Computed values

[PBEsol+DMFT] Co₇Pd in P-6m2, no. 187, (10-10) in-plane biaxial strain of +0.5%: Sommerfeld parameter γ = 137.36 mJ/(mol K²)
[PBEsol+DMFT] WC-type molybdenum monophosphide (MoP): Sommerfeld parameter γ = 1.964 mJ/(mol K²) [experimental value: Sommerfeld coefficient = 2.38 mJ/(mol K²) (from the heat capacity, on a single crystal)]
[PBEsol+DMFT] BaIrRhO6 in P312, +1% uniaxial strain along [0001], other dimensions held: Sommerfeld parameter γ = 8.127 mJ/(mol K²)
[PBEsol+DMFT] NbWGe₂Si₂ in P4mm, no. 99: Sommerfeld parameter γ = 3.516 mJ/(mol K²)
[PBEsol+DMFT] Sc₃RuRh₂Ga₃ in P-62m, no. 189: Sommerfeld parameter γ = 17.973 mJ/(mol K²)
[PBEsol+DMFT] Zr₂CoIn₈ in P4/mmm, no. 123: Sommerfeld parameter γ = 12.52 mJ/(mol K²)
[PBEsol+DMFT] ruthenium(VI) oxide (RuO3) in P6₃22, no. 182: Sommerfeld parameter γ = 3.500 mJ/(mol K²)
[PBEsol+DMFT] Pt₅Ni₂ in I4/mmm, no. 139: Sommerfeld parameter γ = 40.859 mJ/(mol K²)
[PBEsol+DMFT] BaCuSO in Pmmm, no. 47, +1.5% [001] uniaxial strain, lateral dimensions fixed: Sommerfeld parameter γ = 4.608 mJ/(mol K²)
[PBEsol+DMFT] TiIrRhPt in Pmmm, no. 47, uniaxial strain ∥ [100]: -3%: Sommerfeld parameter γ = 4.504 mJ/(mol K²)
[PBEsol+DMFT] Nb4Ti3Mo2 in P-3m1, on the lattice of Nb4W3Mo2: Sommerfeld parameter γ = 39.267 mJ/(mol K²)
[PBEsol+DMFT] WV2S2Se4 in P3m1, +3% shear strain between [11-20] and [1-100]: Sommerfeld parameter γ = 27.756 mJ/(mol K²)
[PBEsol+DMFT] TaNbIn in I4mm, no. 107, (100)-oriented surface, film thickness 3.5 Å: Sommerfeld parameter γ = 14.451 mJ/(mol K²)
[PBEsol+DMFT] AgCo₄ in I4/m, no. 87, (001) in-plane biaxial strain of +3%: Sommerfeld parameter γ = 103.35 mJ/(mol K²)
[PBEsol+DMFT] L12 Ni₃Pd: Sommerfeld parameter γ = 108.60 mJ/(mol K²)
[PBEsol+DMFT] TiIrZn2 in F-43m: Sommerfeld parameter γ = 8.024 mJ/(mol K²)